DFT results

Ti6NbMn2 in C2/m / DFT (r2SCAN) / energy above the ground-state hull: 28 meV atom⁻¹ / cohesive energy of the solid: 4.58 eV/atom / electronic density of states at the Fermi level N(E_F): 1.05 per eV per atom / unrenormalised electronic heat capacity coefficient: 22.23 mJ/(mol K²) / crystal density: 5.84 g/cc
B2Be2CaFKO6 in P-31c, trigonal / DFT (r2SCAN) / lattice vibrational entropy at 50 K: 9 J/(mol K) / lattice vibrational entropy at 100 K: 43 J/(mol K) / lattice vibrational entropy at 200 K: 122 J/(mol K) / lattice vibrational entropy at 298 K: 192 J/(mol K) / lattice vibrational entropy at 600 K: 360 J/(mol K) / lattice vibrational entropy at 1000 K: 508 J/(mol K)
LiPtTi4 in P4/mmm, tetragonal / PBEsol+DMFT / coefficient of the T-linear term in the electronic heat capacity: 9.576 mJ/(mol K²)
rutile NbO2 in P42/mnm, on the lattice of MoO2 / PBEsol+DMFT / coefficient of the T-linear term in the electronic heat capacity: 9.756 mJ/(mol K²)
AuSb in Fm-3m / r²SCAN+rVV10, harmonic / ratio of the frequencies just above and just below the lowest phonon gap in r2SCAN (1 for a gapless spectrum): 1 / ZPVE (r²SCAN): 16.0 meV atom⁻¹ / S_vib(298 K, r2SCAN): 98.8 J/(mol K)
LaMg2Ga2 in P4/mmm / DFT (r2SCAN) / energy above the ground-state hull: 37 meV atom⁻¹ / cohesive energy of the solid: 3.09 eV/atom / electronic density of states at the Fermi level N(E_F): 0.49 per eV per atom / unrenormalised electronic heat capacity coefficient: 5.80 mJ/(mol K²) / crystal density: 4.71 g/cc
CoGa2La in Cmcm, orthorhombic / DFT (r2SCAN) / energy above the ground-state hull: 162 meV atom⁻¹ / cohesive energy of the solid: 4.04 eV/atom / electronic density of states at the Fermi level N(E_F): 0.58 per eV per atom / unrenormalised electronic heat capacity coefficient: 5.44 mJ/(mol K²) / crystal density: 7.49 g/cc
Bi2GaIn6 in C2/m, monoclinic / r²SCAN+rVV10 / energy above the ground-state hull: 67 meV atom⁻¹ / cohesive energy of the solid: 2.62 eV/atom / electronic density of states at the Fermi level N(E_F): 0.44 per eV per atom / unrenormalised electronic heat capacity coefficient: 9.27 mJ/(mol K²) / crystal density: 8.01 g/cc / formation energy with SOC: 0.049 eV/atom
AlB2Mn2 MAB phase / PBEsol+DMFT / coefficient of the T-linear term in the electronic heat capacity: 17.495 mJ/(mol K²)
CoNiCu in P4/nmm / PBEsol+DMFT / coefficient of the T-linear term in the electronic heat capacity: 29.463 mJ/(mol K²)
AlO4Ta in C2/m, monoclinic / DFT (r2SCAN) / isochoric heat capacity C_V at T = 50 K: 10.2 J/(mol K) / isochoric heat capacity C_V at T = 100 K: 34.8 J/(mol K) / isochoric heat capacity C_V at T = 200 K: 78.6 J/(mol K) / isochoric heat capacity C_V at T = 298 K: 104.4 J/(mol K) / isochoric heat capacity C_V at T = 600 K: 134.4 J/(mol K) / isochoric heat capacity C_V at T = 1000 K: 143.4 J/(mol K); vs measured: heat capacity = 97.08 J/(mol K) (polycrystal, 273 K, DSC)
Y6Al2C in Fm-3m / PET-OMAD-S (machine-learned potential) / lowest ω_opt(Γ) (< 0 if imaginary): 36.55 1/cm / mean coefficient of linear thermal expansion at room temperature: 9.686 ×10⁻⁶ K⁻¹ / Grüneisen parameter at room temperature: 1.060 / constant-pressure heat capacity at room temperature: 209.88 J/(mol K) / entropy at 298.15 K: 306.63 J/(mol K)